For I, the ionization potential is 10.45 eV. What is the ionization potential of Xe? It is 12.13 eV. Cs's ionization potential is 3.89 eV. The ionization potential of Ba is 5.21 eV.